First-principles data

Formula & Space group & Case & Method & Remark & Result & measured \\
\hline
Sc3TiGa12 & P4/mmm & - & r2SCAN meta-GGA & - & bandwidth of hyperbolic dispersion 0.00 eV; avg. Im ε$_{inter}$ for λ from 800 to 2500 nm 31 & - \\
TcTl$_{3}$Br$_{7}$ & Cm & - & r2SCAN+rVV10 & - & effective electron mass at 8° to the [101] direction 4.0 m_e; effective mass of electrons along the crystallographic b axis 6.9 m_e; effective electron mass at 9° to the [10$\bar{1}$] direction 9.1 m_e & - \\
MnYO$_{4}$ & I4$_{1}$/amd & - & r2SCAN+U & - & bulk modulus 136 GPa & - \\
Ga$_{5}$Ru$_{4}$Ni & P4/mmm & - & r2SCAN meta-GGA & - & elastic constant C$_{11}$ 302 GPa; elastic constant C$_{12}$ 175 GPa; elastic constant C$_{13}$ 162 GPa; elastic constant C$_{33}$ 327 GPa; elastic constant C$_{44}$ 108 GPa; elastic constant C$_{66}$ 121 GPa & - \\
CaRbSbBr$_{6}$ & P312 & - & r2SCAN+rVV10 & - & electron effective mass for density of states calculations 1.7 m_e; effective density of states at the conduction band edge at 300 K 5.4e+19 cm^-3; splitting between the lowest and second-lowest conduction bands 0.30 eV; m$_{h}$* 8.3 m_e; hole DOS effective mass 9.1 m_e; effective DOS N$_{v}$ (T = 300 K) 6.9e+20 cm^-3 & - \\
alpha-titanium carbosilicide & - & spin-orbit: if heavy & r2SCAN meta-GGA & - & r2SCAN resistivity of a square wire of width 8 nm at 300 K, including any spin-orbit correction 32.6 μΩ-cm & - \\
Pd4Pt16As5Se11 & P1 & (11-1) surface & r2SCAN meta-GGA & - & surface formation energy 1.00 J/m² & - \\
Sr$_{4}$P$_{2}$BrCl & P2/m & - & r2SCAN+rVV10 shifted to the HSE06 gap & - & refractive index n (λ → ∞) 2.25; ε$_{∞}$ 5.06; index of refraction at 589 nm 2.52; birefringence in the long-wavelength limit 0.020; birefringence (λ = 589 nm) 0.109; photon energy at which the direct absorption coefficient reaches 1 μm⁻¹ 2.32 eV & - \\
MgAg$_{2}$SiSe$_{3}$S & Cm & - & r2SCAN shifted to the HSE06 gap & - & refractive index n (λ → ∞) 2.41; ε$_{∞}$ 5.83; index of refraction at 589 nm 2.64; birefringence in the long-wavelength limit 0.126; birefringence (λ = 589 nm) 0.114; photon energy at which the direct absorption coefficient reaches 1 μm⁻¹ 2.09 eV & - \\
β-mercury(II) sulfide & - & dilute solid solution of iron & r2SCAN+rVV10 & it replaces Hg; with a chemical potential of -0.4 eV for the replaced atom & enthalpy of solution from the pure element -0.78 eV & - \\
wurtzite-stannite MgCu$_{2}$SiS$_{4}$ & - & - & HSE06+D3 & - & V/N 18.2 Å³ per atom & volume 18.83 Å³/atom (293 K, diffraction) \\
In$_{2}$AlNb$_{6}$C$_{3}$ & Cm & - & DFT (PBEsol) & - & formation energy from the elements -0.53 eV per atom & - \\
Pt6Zn5In & Immm & - & r2SCAN meta-GGA & - & In-site V$_{zz}$ -6.53 ×10²¹ V/m²; In-site field-gradient asymmetry parameter 0.31; In quadrupolar coupling constant C$_{Q}$ (absolute value) 122 MHz; highest NQR transition frequency for In 20.2 MHz & - \\
La7Pt3 & P63mc & - & r2SCAN meta-GGA & - & D$_{calc}$ 8.43 g/cc; energy above the convex hull of competing phases -22 meV atom⁻¹; atomization energy per atom 5.30 eV per atom; N(E$_{F}$) 0.99 per eV per atom & - \\
ZnMgCaSr & F$\bar{4}$3m & - & r2SCAN meta-GGA & - & bare intraband plasma frequency ħω_p 4.78 eV; lowest plasmon frequency 9.17 eV; Q$_{LSP}$ (−ε′/ε″) at 633 nm 0.45; solar absorptance of an opaque sample 33 %; light transmittance τ$_{v}$ of a 10 nm layer 37 %; avg. Im ε$_{inter}$ for λ from 800 to 2500 nm 15 & - \\
MnK$_{2}$Cl$_{2}$F$_{4}$ & I4/mmm & - & r2SCAN+U & - & hole eff. mass (ab plane) 11 m_e; hole effective mass along c 5.8 m_e & - \\
Ti$_{4}$Ni$_{15}$O$_{24}$ & P$\bar{3}$m1 & - & HSE06 hybrid DFT & - & theoretical E$_{g}$ 2.79 eV & - \\
Ta2WV2C5 & P3m1 & - & HSE06 hybrid DFT & - & density of states within about 0.2 eV of the Fermi energy 0.586 states/eV per atom & - \\
C$_{6}$N$_{6}$O$_{3}$ & P2$_{1}$ & at 2 GPa & HSE06+D3 & - & theoretical E$_{g}$ 3.74 eV & - \\
BiSrBaI & R3m & - & optB88-vdW & - & lowest optical phonon frequency at Γ (imaginary shown as negative) 50.15 cm^-1 & - \\
BaAu6Ga & R-3m & - & r2SCAN meta-GGA & - & avg. Im ε$_{inter}$ for λ from 800 to 2500 nm 37 & - \\
WMnPbO$_{6}$ & P312 & - & BEEF-vdW & - & formation energy from the elements -1.88 eV per atom & - \\
GaCu$_{3}$Ge & Pmmn & - & r2SCAN meta-GGA & - & shortest Cu–Ge bond length 2.39 Å; shortest Cu–Ga bond length 2.45 Å & - \\
InSr$_{3}$O & Pm$\bar{3}$m & on the lattice of Ba3InO & v2-sregTM & - & theoretical E$_{g}$ 0.00 eV & - \\